Q: What does HSE06 hybrid DFT give for MoRu2Ni2 (I4mm)?
A: The mean density of states in a window of roughly ±0.2 eV centred on E_F is 0.815 states/eV per atom.

Q: What does r²SCAN+rVV10 give for monoclinic TiMo2Se6 (C2/m, No. 12)?
A: The mean density of states in a window of roughly ±0.2 eV centred on E_F is 0.240 states/eV per atom.

Q: What does HSE06 hybrid DFT give for CaYPt4In2 (P-6m2)?
A: The mean density of states in a window of roughly ±0.2 eV centred on E_F is 0.415 states/eV per atom.

Q: What does r²SCAN+SOC give for orthorhombic Ti2NbHfC4 (Pmm2, No. 25)?
A: The mean density of states in a window of roughly ±0.2 eV centred on E_F is 0.224 states/eV per atom.

Task: estimate the TM result for orthorhombic Al5W3 (Pmmm, No. 47) (same cell size and shape as Nb3Al5).
Answer: mean density of states in a window of roughly ±0.2 eV centred on E_F 0.707 states/eV per atom

Task: estimate the WC result for trigonal Sn2NbS2Se4 (P3m1, No. 156) (under biaxial strain of -2.4% in the (0001) plane).
Answer: mean density of states in a window of roughly ±0.2 eV centred on E_F 0.518 states/eV per atom

Task: estimate the HSE03 result for trigonal TaSiGe (P3112, No. 151) ([0001] axis strained by -2.4%, remaining dimensions unchanged).
Answer: mean density of states in a window of roughly ±0.2 eV centred on E_F 0.287 states/eV per atom, total energy per atom referenced to zero strain 13.85 meV atom⁻¹ and applied uniaxial stress (σ > 0 for tension) -12.67 GPa

Task: estimate the DFT (PBEsol) result for tetragonal Mg2AuBaSi (I4mm, No. 107) (same cell size and shape as BaAuIn2Si).
Answer: mean density of states in a window of roughly ±0.2 eV centred on E_F 0.408 states/eV per atom, free-carrier plasma energy averaged over all directions 4.197 eV, intraband plasma energy for polarisation parallel to the basal plane 3.727 eV, bare c-axis plasma frequency ω_p,c 5.006 eV, ρ_0λ averaged over transport directions 18.45 10⁻¹⁶ Ω m² and ρλ perpendicular to the c-axis 20.37 10⁻¹⁶ Ω m²

Q: What does rMS-RPBEl give for hexagonal Al3Cu2Gd (P6/mmm, No. 191)?
A: The mean density of states in a window of roughly ±0.2 eV centred on E_F is 0.263 states/eV per atom, the spin polarisation near the Fermi level is -0.63 % and the maximum local spin moment is 6.890 Bohr magnetons.

Task: estimate the DFT-LDA result for MgAg2Cu (I4/mmm) (+2.4% biaxial strain in the (110) plane).
Answer: mean density of states in a window of roughly ±0.2 eV centred on E_F 0.292 states/eV per atom, avg. Fermi velocity v_F 12.00 10⁵ m/s and mean in-plane stress σ_∥ (positive = tensile) 4.184 GPa

Q: What does r²SCAN+rVV10 give for the (001) surface of MnCu2Zn6 (C2/m) (11.3 Å film) (remark: not the ground state)?
A: The mean density of states in a window of roughly ±0.2 eV centred on E_F is 0.388 states/eV per atom and the maximum local spin moment is 3.829 Bohr magnetons.

Q: What does r2SCAN meta-GGA give for orthorhombic La3MgO (Pmmm, No. 47)?
A: The mean density of states in a window of roughly ±0.2 eV centred on E_F is 0.947 states/eV per atom, the G_VRH is 24.70 GPa, the VRH-averaged elastic modulus E is 62.52 GPa, the ν_H is 0.266, the longitudinal sound speed in the polycrystalline material is 3.745 km s⁻¹ and the aggregate shear-wave velocity V_S is 2.116 km s⁻¹.

Task: estimate the LAK result for tetragonal GaZnMg6 (I4/mmm, No. 139).
Answer: mean density of states in a window of roughly ±0.2 eV centred on E_F 0.339 states/eV per atom

Q: What does DFT-LDA give for tetragonal Zn2AgMg (I4/mmm, No. 139)?
A: The mean density of states in a window of roughly ±0.2 eV centred on E_F is 0.238 states/eV per atom and the avg. Fermi velocity v_F is 10.52 10⁵ m/s.

Q: What does r2SCAN meta-GGA give for orthorhombic NiCo3Nb4 (Amm2, No. 38)?
A: The mean density of states in a window of roughly ±0.2 eV centred on E_F is 0.949 states/eV per atom.

Q: What does HSE06 hybrid DFT give for NaCl-type yttrium monosulfide?
A: The mean density of states in a window of roughly ±0.2 eV centred on E_F is 0.379 states/eV per atom and the avg. Fermi velocity v_F is 10.46 10⁵ m/s.

Q: What does r²SCAN+SOC give for Au2GaSn2 (Cmc21)?
A: The mean density of states in a window of roughly ±0.2 eV centred on E_F is 0.248 states/eV per atom.

Q: What does HSE06 hybrid DFT give for orthorhombic platinum silicide (under biaxial strain of +1.5% in the (100) plane)?
A: The mean density of states in a window of roughly ±0.2 eV centred on E_F is 0.177 states/eV per atom, the total energy per atom referenced to zero strain is 6.705 meV atom⁻¹ and the mean in-plane stress σ_∥ (positive = tensile) is 4.782 GPa.

Q: What does DFT-LDA give for trigonal Ni2Ir7 (P-31m, No. 162) (same cell size and shape as Co7Ni2)?
A: The mean density of states in a window of roughly ±0.2 eV centred on E_F is 0.843 states/eV per atom.

Q: What does MVS give for trigonal In4NPAs2 (P3m1, No. 156) (under 2 GPa pressure)?
A: The mean density of states in a window of roughly ±0.2 eV centred on E_F is 0.041 states/eV per atom.

Q: What does HSE06 hybrid DFT give for orthorhombic Co3Fe3Mn (Fmm2, No. 42) (under uniaxial strain of +1.2% in the [010] direction)?
A: The mean density of states in a window of roughly ±0.2 eV centred on E_F is 0.293 states/eV per atom, the spin polarisation near the Fermi level is -18.12 % and the maximum local spin moment is 3.800 Bohr magnetons.

Q: What does HSE06 hybrid DFT give for D022 Pd3Ta ([100] axis strained by +3.6%, remaining dimensions unchanged)?
A: The mean density of states in a window of roughly ±0.2 eV centred on E_F is 0.286 states/eV per atom, the avg. Fermi velocity v_F is 6.638 10⁵ m/s, the total energy per atom referenced to zero strain is 17.75 meV atom⁻¹ and the applied uniaxial stress (σ > 0 for tension) is 10.04 GPa.

Task: estimate the r2SCAN meta-GGA result for rhombohedral HfSc2Mg (R-3m, No. 166).
Answer: mean density of states in a window of roughly ±0.2 eV centred on E_F 1.229 states/eV per atom and avg. Fermi velocity v_F 1.824 10⁵ m/s

Measurements on unstrained Fe3Ge (Pm-3m) find an ordered moment of 2.2 μB (for Fe, magnetization and Mossbauer spectroscopy).
Q: What does SCAN+rVV10 give for Fe3Ge (Pm-3m) (+1% uniaxial strain along [001])?
A: The mean density of states in a window of roughly ±0.2 eV centred on E_F is 0.426 states/eV per atom, the avg. Fermi velocity v_F is 4.974 10⁵ m/s, the spin polarisation near the Fermi level is 11.87 %, the maximum local spin moment is 2.633 Bohr magnetons, the total energy per atom referenced to zero strain is 0.772 meV atom⁻¹ and the applied uniaxial stress (σ > 0 for tension) is 1.832 GPa.

Q: What does HSE06 hybrid DFT give for orthorhombic V2ZrC (Cmcm, No. 63) (same cell size and shape as NbV2C)?
A: The mean density of states in a window of roughly ±0.2 eV centred on E_F is 0.473 states/eV per atom.

Q: What does mBEEF give for rhombohedral Ga3RuAl2 (R-3m, No. 166)?
A: The mean density of states in a window of roughly ±0.2 eV centred on E_F is 0.466 states/eV per atom.

Task: estimate the DFT (PBEsol) result for tetragonal AgNdLa2 (I4/mmm, No. 139).
Answer: mean density of states in a window of roughly ±0.2 eV centred on E_F 2.345 states/eV per atom, spin polarisation near the Fermi level 40.10 % and maximum local spin moment 3.420 Bohr magnetons

Task: estimate the HSE06 hybrid DFT result for cubic Sn2FeMn (Fm-3m, No. 225).
Answer: mean density of states in a window of roughly ±0.2 eV centred on E_F 0.415 states/eV per atom, spin polarisation near the Fermi level -23.50 % and maximum local spin moment 4.458 Bohr magnetons

Task: estimate the DFT (PBEsol) result for tetragonal Pt4W (I4/m, No. 87).
Answer: mean density of states in a window of roughly ±0.2 eV centred on E_F 0.847 states/eV per atom

Q: What does DFT (PBEsol) give for orthorhombic Ag2K (Imma, No. 74)?
A: The mean density of states in a window of roughly ±0.2 eV centred on E_F is 0.334 states/eV per atom, the G_VRH is 12.12 GPa, the VRH-averaged elastic modulus E is 32.42 GPa, the ν_H is 0.337, the longitudinal sound speed in the polycrystalline material is 2.990 km s⁻¹ and the aggregate shear-wave velocity V_S is 1.482 km s⁻¹.

Q: What does r²SCAN+D3(BJ) give for monoclinic W2TaN3 (Cm, No. 8)?
A: The mean density of states in a window of roughly ±0.2 eV centred on E_F is 0.418 states/eV per atom.

Task: estimate the DFT (PBEsol) result for orthorhombic LaO3(001) surface (Cmcm, No. 63) (10.4 Å thick film).
Answer: mean density of states in a window of roughly ±0.2 eV centred on E_F 0.595 states/eV per atom